Simulation summary

We ran r2SCAN+U on modified pyrochlore Fe$_{2}$RbF$_{6}$ and found that its net magnetization is 0.00 Bohr magnetons per atom.
We ran DFT (PBE) on Hf$_{3}$Si$_{3}$N$_{8}$ [#6] (remark: doubtful) and found that its harmonic mean of the directional hole effective masses is 1.783 mₑ.
We ran r2SCAN meta-GGA on MnP-type palladium monosilicide [#62] and found that its r2SCAN plasma frequency is 5.47 eV, its ρ(300 K) for 8 nm × 8 nm wire from r2SCAN is 20.5 micro-ohm cm, its ρ$_{ph}$(77 K) from Ziman's resistivity formula is 2.37 micro-ohm cm, its temperature coefficient of the phonon-limited resistivity at room temperature in r2SCAN is 0.367 % per K, its Drude relaxation time at room temperature (r2SCAN) is 10.9 fs and its ratio of the largest to the smallest principal resistivity calculated with r2SCAN is 1.39.
We ran r2SCAN+rVV10 on BaMg4Hg5 [P4/mmm] and found that its volume per atom is 22.6 Å^3/atom.
When Sn$_{3}$GaTi$_{3}$Zr$_{2}$ [#193] is calculated with r2SCAN meta-GGA, the theoretical density is 7.10 g/cm³, the decomposition energy ΔE$_{d}$ (compound minus competing phases) is 64 meV/atom, the crystal binding energy relative to isolated atoms is 4.75 eV per atom and the total density of states (TDOS) at E$_{F}$ is 0.72 per eV per atom.
We ran r2SCAN+rVV10 on CuSrAs [#194] and found that its theoretical density is 5.69 g/cm³, its decomposition energy ΔE$_{d}$ (compound minus competing phases) is -84 meV/atom and its crystal binding energy relative to isolated atoms is 3.99 eV per atom.
We ran r2SCAN meta-GGA on U2B2C [I4/mmm] and found that its volume per atom is 14.2 Å^3/atom.
When AlGa$_{2}$P$_{2}$As [#8] is calculated with HSE06@PBE, the calculated E$_{g}$ is 2.13 eV.
We ran r2SCAN+rVV10 on Nb$_{2}$O$_{2}$Cl$_{3}$F [#5] and found that its volume per atom is 18.9 Å^3/atom.
We ran r2SCAN+U on BaGd2NiO5 [Immm] and found that its theoretical density is 7.73 g/cm³.
When zinc-blende AlAs [F-43m] is calculated with revTPSS, the volume per atom is 23.0 Å^3/atom. When AlAs (F-43m) is measured, the volume is 22.67 Å³/atom (diffraction).
When Cd$_{2}$MgP$_{2}$ [#164] is calculated with r2SCAN meta-GGA, the theoretical density is 5.02 g/cm³, the decomposition energy ΔE$_{d}$ (compound minus competing phases) is 59 meV/atom and the crystal binding energy relative to isolated atoms is 2.44 eV per atom.
When zinc-blende ZnS [F-43m] (-1.5% uniaxial strain along [001]) is calculated with DFT (PBEsol), the harmonic mean of the directional hole effective masses is 0.396 mₑ, the energy relative to the unstrained structure is 0.822 meV/atom and the longitudinal stress in uniaxial tension (+) or compression (−) is -0.849 GPa. Measurements on unstrained ZnS (zincblende, F-43m) find a hole mass of 0.59 m_e (300 K).
When Al$_{3}$SbAs$_{2}$ [#119] is calculated with DFT (PBEsol) (remark: doubtful), the ε$_{∞}$ (isotropic average) is 10.72, the direction-averaged lattice contribution to the thermal conductivity at room temperature is 31.68 W m-1 K-1, the lattice contribution to the thermal conductivity normal to the c axis at room temperature is 36.49 W m-1 K-1, the lattice thermal conductivity (κ$_{xx}$ + κ$_{yy}$ + κ$_{zz}$)/3 at room temperature with one isotope per element is 32.09 W m-1 K-1 and the zero-frequency electronic refractive index (directional average) is 3.274.
We ran r2SCAN+rVV10 on Ni6SbN2 [P-31m] and found that its ΔH$_{f}$ is 0.19 eV per atom.
When Sc$_{4}$NaSe$_{5}$ [#166] is calculated with r2SCAN+rVV10, from the optical spectrum, the plasma frequency ω$_{p}$ of the free electrons is 2.59 eV.